Computed values

When ytterbium arsenate [Cmcm] is calculated with the Hubbard-I limit (on PBEsol, with multiplets scaled to measurement), the valence state of the f-block ion (Hubbard-I limit) is 3 and the energy cost of promoting an electron from the occupied bands into the f states within Hubbard-I is 4.1 eV.
When Yb4Bi3 intermetallic [I-43d] is calculated with the Hubbard-I limit (on PBEsol, with multiplets scaled to measurement), the valence state of the f-block ion (Hubbard-I limit) is 2.
We ran the Hubbard-I limit (on PBEsol, with multiplets scaled to measurement) on Gd2Ir3Ga intermetallic [R-3m] and found that its valence state of the f-block ion (Hubbard-I limit) is 3 and its energy cost of promoting an electron from the occupied bands into the f states within Hubbard-I is 5.0 eV.
We ran the Hubbard-I limit (on PBEsol, with multiplets scaled to measurement) on TmScTeS2 [Pmmn] and found that its valence state of the f-block ion (Hubbard-I limit) is 3 and its energy cost of promoting an electron from the occupied bands into the f states within Hubbard-I is 3.0 eV.
We ran the Hubbard-I limit (on PBEsol, with multiplets scaled to measurement) on YbNi2Al3 [P6/mmm] and found that its valence state of the f-block ion (Hubbard-I limit) is 3 and its energy cost of promoting an electron from the occupied bands into the f states within Hubbard-I is 0.7 eV.
We ran the Hubbard-I limit (on PBEsol, with multiplets scaled to measurement) on CeNiBC [P4/nmm] and found that its valence state of the f-block ion (Hubbard-I limit) is 3 and its energy cost of promoting an electron from the occupied bands into the f states within Hubbard-I is 5.5 eV.
When GdMgAg2 intermetallic [Fm-3m] is calculated with the Hubbard-I limit (on PBEsol, with multiplets scaled to measurement), the valence state of the f-block ion (Hubbard-I limit) is 3 and the energy cost of promoting an electron from the occupied bands into the f states within Hubbard-I is 4.3 eV.
We ran the Hubbard-I limit (on PBEsol, with multiplets scaled to measurement) on cerium oxychloride [P4/nmm] and found that its valence state of the f-block ion (Hubbard-I limit) is 3 and its energy cost of promoting an electron from the occupied bands into the f states within Hubbard-I is 6.9 eV.